Within DFT (r2SCAN), D022 VPt3 (+1.5% biaxial strain in the (100) plane, other dimensions held) is found to have a net magnetic moment of 0.27 μB/atom. As measured, unstrained VPt3 (I4/mmm) has a saturation moment per atom of 0.025 μB (4.2 K, high-field magnetization to 150 kOe).